Calculated properties

r2SCAN run on tetragonal Cu2 O2 Sr1 (I4_1/amd) finished: computed lowest direct bandgap = 2.12 eV; vs experimental value: optical gap = 3.34 eV (at an unstated temperature, by spectroscopic ellipsometry, on a polycrystal)